First-principles data

At the r2SCAN level, an isolated Te solute atom in τ-phase U2Co21B6 (remark: it replaces U; with a chemical potential of -0.98 eV for the replaced atom) shows an impurity solution energy relative to its pure element of 0.99 eV.
At the PBEsol level, the Pt_{Ga} defect in chalcopyrite CuGaTe2 [I-42d, No. 122] (1-in-8 replacement) (remark: doubtful) shows a substitution energy E_sub of 1.00 eV.
At the r2SCAN level, Ba16Sr7PtU8O48 [I4/m] shows a magnetic moment of 0.00 μ_B/atom.
Measurements on Cu3Sn (Cmcm) find a volume of 14.29 Å³/atom (293 K, diffraction). According to PET-MAD-S 1.6 (machine-learned potential), Cu3Sn [P63/mmc] has an average volume per atom of 14.1 A^3/atom.
Experimentally, AgInS2 (I-42d) has a band gap of 1.87 eV (chalcopyrite, direct). At the HSEsol level, chalcopyrite AgInS2 [I-42d] shows a computed band-gap energy of 1.40 eV.
According to HSE06, the Te_{i} defect in Bi2TeO6 [P21/c, No. 14] (remark: further charges may be stable) has a (0/−2) CTL above the VBM of 3.52 eV and a (0/−2) CTL below the CBM of 1.40 eV.
At the r2SCAN shifted to the HSE06 gap level, HfTaO3N [P21, No. 4] shows a photon energy hν at the 1 per micron onset of direct absorption of 4.26 eV, a computed absorption onset energy minus bandgap of 0.06 eV, a photon energy hν at the 10 per micron onset of direct absorption of 4.56 eV, a 589 nm absorption coefficient due to k-conserving transitions of 0.00 per μm and an ideal solar cell efficiency for a 0.5 μm thick absorber with direct absorption only of 0.0 %.
According to r2SCAN, CuCoS4 [P21/c] has a mean Bader atomic volume of copper of 10.8 Å³, a mean Bader atomic volume of cobalt of 9.8 Å³ and a mean Bader atomic volume of sulfur of 17.3 Å³.
At the r2SCAN+rVV10 level, BiTa2S7 [C2/m] shows a density of states at the Fermi energy of 0.189 per eV per atom.
At the PET-OMat-S (machine-learned potential) level, B4N2PAs [P3m1] shows a wavenumber of the lowest-lying optical phonon at the Brillouin zone centre (negative if imaginary) of 142.1 cm-1.
At the r2SCAN with HSE06 band edges level, the V_{La} defect in Li5La5Si4N12 [P-4b2, No. 117] (crystallographic site 2d, (x, y, z) = (0, 0.5, 0.5)) shows a (−2/−3) CTL above the VBM of 1.26 eV and a (−2/−3) CTL below the CBM of 2.27 eV.
According to r2SCAN, La2AgAu4Si3 [P-4m2, No. 115] has a lightness in the CIE L*a*b* color space of 77, a colour parameter a* of -1, a b* value of 3 and a chroma C* of 3.
At the PBEsol level, Mg2Cd4S3Se3 [P3m1, No. 156] (+1% (0001) biaxial strain) (remark: doubtful) shows a relative permittivity εr (electronic contribution, averaged over directions) of 5.992 and a mean long-wavelength refractive index of 2.448.
At the r2SCAN level, Sc3Ir4Zn [R-3m, No. 166] shows a Sc 3d contribution to N(EF) in states per eV per Sc atom of 0.31, an Ir 5d contribution to N(EF) in states per eV per Ir atom of 0.24 and a Zn 3d contribution to N(EF) in states per eV per Zn atom of 0.014.
According to PET-MAD-S 1.6 (machine-learned potential), PbAg2SnS4 [I222, No. 23] (starting geometry I222, variant 1) has a ΔEf of -0.41 eV per atom.
According to HSE06, La6IrO12 [R-3, No. 148] has a ΔEf of -2.96 eV per atom.
At the HSE06 level, a V_{Zr}-H_{i} pair in ordered Hf0.5Zr0.5O2 [Pc, No. 7] (ordered alloy) (remark: the host may rearrange around v_Zr–H_i(+2); a lower state of v_Zr–H_i(+2) may be missing; the host may rearrange around v_Zr–H_i(+1)) shows a (+2/+1) CTL above the VBM of 0.61 eV and a (+2/+1) CTL below the CBM of 4.97 eV.
According to r2SCAN+rVV10, Pd3Bi2S2 [C2/m, No. 12] has a crystal density of 9.14 g/cc, an E_hull (compound itself excluded from the hull) of 13 meV per atom, an energy of cohesion of 3.90 eV per atom and a density of states at the Fermi energy of 0.29 per eV per atom.
At the HSE06 + SOC level, hole carriers in Ca5Ga6O14 [Cmc21, No. 36] shows a Seebeck coefficient at 600 K and a carrier concentration of 1e+18 cm⁻³ of 775 μV/K, a Seebeck coefficient at 600 K and a carrier concentration of 1e+19 cm⁻³ of 576 μV/K, a Seebeck coefficient at 600 K and a carrier concentration of 1e+20 cm⁻³ of 378 μV/K and a Seebeck coefficient at 600 K and a carrier concentration of 1e+21 cm⁻³ of 180 μV/K.
In experiments on CdAl2S4 (Fd-3m), the density is 3.65 g/cm³ (spinel, phase made at high pressure). According to r2SCAN, spinel CdAl2S4 has an E_hull of 23 meV per atom, an energy of cohesion of 4.01 eV per atom and a crystal density of 3.58 g/cc.
At the r2SCAN level, Ti4Ni2O [Fd-3m] shows a F_vib(50 K) of 46 meV per atom, a F_vib(100 K) of 44 meV per atom, a F_vib(200 K) of 33 meV per atom, a F_vib(298 K) of 12 meV per atom, a F_vib(600 K) of -92 meV per atom and a F_vib(1000 K) of -288 meV per atom.
At the r2SCAN level, Ti5P3 [P63/mcm, No. 193] shows a shear modulus of elasticity of 62 GPa.
At the r2SCAN level, LaYAu2 [Amm2, No. 38] shows a shear modulus of elasticity of 20.3 GPa, a modulus of elasticity in tension of 56.0 GPa, a Poisson coefficient of 0.38, a crystal density of 10 g/cc, a bulk modulus B of 78.4 GPa and a universal anisotropic index of 3.1.
At the r2SCAN level, the Ba2Cu2O3(001) surface [C2/m, No. 12] shows a surface energy of 0.57 J/m2.
According to r2SCAN+DMFT at 600 K with a fixed double counting, ε-Fe5Al8 has a proportion of states on the magnetic ions at the poorer edge of the DMFT band gap, defined as 0 if the gap is absent or set by a broad band of 0.00 %.
According to r2SCAN+rVV10, Tl2Zn2CrSe4 [C2/m, No. 12] has a nearest-neighbour Zn–Se distance of 2.42 Å, a nearest-neighbour Cr–Se distance of 2.59 Å and a nearest-neighbour Tl–Se distance of 3.28 Å.
At the r2SCAN+rVV10 level, anti-Th3P4-type Gd4Sb3 shows a Vzz at the Gd nucleus of -0.17 ×10²¹ V/m², a (Vxx − Vyy)/Vzz at the Gd site of 0.00, an absolute value of eQV_zz/h at the gadolinium nucleus of 5.10 MHz, a highest Gd NQR frequency of 2.55 MHz, a Vzz at the Sb nucleus of 6.72 ×10²¹ V/m² and a (Vxx − Vyy)/Vzz at the Sb site of 0.00.
At the r2SCAN level, Ag2ScInS4 [I-4, No. 82] shows a maximum longitudinal piezoelectric modulus e of 0.29 C m⁻², a maximum longitudinal piezoelectric coefficient d33* of 9.0 pC/N, a largest shear piezoelectric modulus d of 17.5 pC/N, an absolute value of the hydrostatic piezoelectric modulus dh of 0.0 pC/N, a max. longitudinal piezo voltage constant g of 106 mV m/N and a maximum thickness-mode electromechanical coupling coefficient k_t² of 1.2 %.
According to r2SCAN, La3RuIn [P63/mmc] has a Re(ε) at 633 nm of -3.7 and an imaginary dielectric function ε2(633 nm) of 17.
At the r2SCAN+rVV10 and PBEsol+U level, MnZrSe3 [P21/m, No. 11] shows a strongest IR peak position of 104 cm-1, an intensity of the strongest infrared line of 886 km/mol, a total IR intensity of 2797 km/mol and a highest polar longitudinal optical phonon frequency of 257 cm-1.
At the r2SCAN+rVV10 level, C20H14N2O [P-1, No. 2] shows a mean Bader atomic volume of carbon of 10.8 Å³, a mean Bader atomic volume of hydrogen of 6.7 Å³, a mean Bader atomic volume of oxygen of 18.0 Å³ and a mean Bader atomic volume of nitrogen of 12.4 Å³.
According to r2SCAN, Na3Au2Sn4 [C2/m, No. 12] has a volume-specific absorption cross-section σ_abs/V of a small sphere in H₂O (400–700 nm) of 10 μm²/μm³ and a volume-specific absorption cross-section σ_abs/V of a small sphere in H₂O (700–1350 nm) of 4.2 μm²/μm³.